magnesium cadmium zinc selenide MgCdZn2Se4 (Pmm2)
functional: GGA-PBEsol
remark: without LO-TO splitting
highest phonon wavenumber at q = 0 (without LO–TO splitting): 318 1/cm

beryllium zinc sulfide BeZn4S5 (I-4m2), under biaxial strain of +1.2% in the (001) plane
functional: r²SCAN
remark: without LO-TO splitting
highest phonon wavenumber at q = 0 (without LO–TO splitting): 552 1/cm

strontium zinc phosphide SrZn2P2 (P-3m1)
functional: GGA-PBEsol
remark: without LO-TO splitting
highest phonon wavenumber at q = 0 (without LO–TO splitting): 298 1/cm
measured: SrZn2P2 (P-3m1): highest zone-centre phonon 313 cm⁻¹ (film, Raman)

magnesium palladium platinum hydride Mg2PdPtH8 (C2/m)
functional: PET-MAD-S 1.6 (machine-learned potential)
remark: without LO-TO splitting
highest phonon wavenumber at q = 0 (without LO–TO splitting): 2216 1/cm

MoNbRuCu (P2/m)
functional: MACE-MPA-0 (machine-learned potential)
remark: without LO-TO splitting
highest phonon wavenumber at q = 0 (without LO–TO splitting): 229 1/cm

Mg-Zr-Al compound MgZr2Al (P4/mmm)
functional: r²SCAN
remark: without LO-TO splitting
highest phonon wavenumber at q = 0 (without LO–TO splitting): 299 1/cm

Sc-Mo compound Sc3Mo (Immm)
functional: GGA-PBEsol
remark: without LO-TO splitting
highest phonon wavenumber at q = 0 (without LO–TO splitting): 247 1/cm

potassium gallium bismuth hydride KGaBiH (P3m1)
functional: GGA-PBEsol
remark: without LO-TO splitting
highest phonon wavenumber at q = 0 (without LO–TO splitting): 1518 1/cm

BaZr(AsO4)2 (C2/m)
functional: r²SCAN
remark: without LO-TO splitting
highest phonon wavenumber at q = 0 (without LO–TO splitting): 951 1/cm

Ag-Au compound Ag2Au (I4/mmm), under biaxial strain of +3% in the (001) plane
functional: MACE-MPA-0 (machine-learned potential)
remark: without LO-TO splitting
highest phonon wavenumber at q = 0 (without LO–TO splitting): 135 1/cm

Ti-Nb-Co-Pd compound Ti6Nb4CoPd (I4/mmm), under biaxial strain of +0.5% in the (110) plane
functional: GGA-PBEsol
remark: without LO-TO splitting
highest phonon wavenumber at q = 0 (without LO–TO splitting): 270 1/cm

Ba-Mg-Al compound BaMgAl3 (I-4m2)
functional: HISS
remark: without LO-TO splitting
highest phonon wavenumber at q = 0 (without LO–TO splitting): 323 1/cm

potassium tin sulfide KSnS3 (P-1), under biaxial strain of -1.5% in the (001) plane
functional: r²SCAN
remark: without LO-TO splitting
highest phonon wavenumber at q = 0 (without LO–TO splitting): 472 1/cm

SrRuTeO6 (P312)
functional: HSE
remark: without LO-TO splitting
highest phonon wavenumber at q = 0 (without LO–TO splitting): 694 1/cm

scandium bismuth selenide Sc3Bi2Se (Immm), constrained to the Sc3Sb2Se lattice
functional: r²SCAN
remark: without LO-TO splitting
highest phonon wavenumber at q = 0 (without LO–TO splitting): 242 1/cm

barium gold vanadium telluride BaAuVTe3 (P2_1/m)
functional: r2SCAN+rVV10
remark: has imaginary modes; without LO-TO splitting
highest phonon wavenumber at q = 0 (without LO–TO splitting): 197 1/cm

silver nickel phosphide AgNiP (F-43m)
functional: GGA-PBEsol
remark: without LO-TO splitting
highest phonon wavenumber at q = 0 (without LO–TO splitting): 281 1/cm

Zn2TiGeO6 (R3)
functional: rigid-ion Morse (force field)
remark: without LO-TO splitting
highest phonon wavenumber at q = 0 (without LO–TO splitting): 854 1/cm

C6H12Li2O12S2 (P-1)
functional: r2SCAN+rVV10
remark: without LO-TO splitting
highest phonon wavenumber at q = 0 (without LO–TO splitting): 3677 1/cm

SiH3I (Pmn2_1), 1.5 GPa
functional: CHGNet 0.3.0+D3(BJ) (machine-learned potential)
remark: without LO-TO splitting
highest phonon wavenumber at q = 0 (without LO–TO splitting): 2483 1/cm

Zr-Tl compound ZrTl6 (Fm-3m)
functional: HSE
remark: without LO-TO splitting
highest phonon wavenumber at q = 0 (without LO–TO splitting): 126 1/cm

InGa3P3Sb (R3m), under biaxial strain of +0.5% in the (0001) plane
functional: GFN1-xTB (tight binding)
remark: without LO-TO splitting
highest phonon wavenumber at q = 0 (without LO–TO splitting): 353 1/cm

hexagonal Mn3Ge (P6_3/mmc), +2.4% (11-20) biaxial strain, out-of-plane dimension fixed
functional: r²SCAN
remark: without LO-TO splitting
highest phonon wavenumber at q = 0 (without LO–TO splitting): 259 1/cm

CaZnO2 (Pnma)
functional: MACE-MPA-0 (machine-learned potential)
remark: without LO-TO splitting
highest phonon wavenumber at q = 0 (without LO–TO splitting): 578 1/cm

MgGa5 (C2/m)
functional: GGA-PBEsol
remark: without LO-TO splitting
highest phonon wavenumber at q = 0 (without LO–TO splitting): 227 1/cm

Ti-Cu-Al compound TiCuAl2 (Imm2), constrained to the CoCuAl2 lattice
functional: GAM
remark: doubtful: it relaxed to a cell whose proportions differ from the given one's by over 8%; without LO-TO splitting
highest phonon wavenumber at q = 0 (without LO–TO splitting): 502 1/cm

ordered GaP0.8As0.2 (Imm2)
functional: GGA-PBEsol
remark: without LO-TO splitting
highest phonon wavenumber at q = 0 (without LO–TO splitting): 379 1/cm

CuBSe2 (Pna2_1)
functional: HSE
remark: without LO-TO splitting
highest phonon wavenumber at q = 0 (without LO–TO splitting): 645 1/cm

AuSeH (P-1)
functional: rVV10
remark: doubtful: it relaxed to a cell whose proportions differ from the given one's by over 8%; without LO-TO splitting
highest phonon wavenumber at q = 0 (without LO–TO splitting): 4148 1/cm

Au-In-Ga compound AuInGa2 (P4/mmm), constrained to the AuInSn2 lattice
functional: r²SCAN
remark: without LO-TO splitting
highest phonon wavenumber at q = 0 (without LO–TO splitting): 112 1/cm

Cs2PbHfSe4 (P2/m)
functional: GGA-PBEsol
remark: without LO-TO splitting
highest phonon wavenumber at q = 0 (without LO–TO splitting): 180 1/cm

CdHg3Te4 (I-42m)
functional: GGA-PBEsol
remark: without LO-TO splitting
highest phonon wavenumber at q = 0 (without LO–TO splitting): 150 1/cm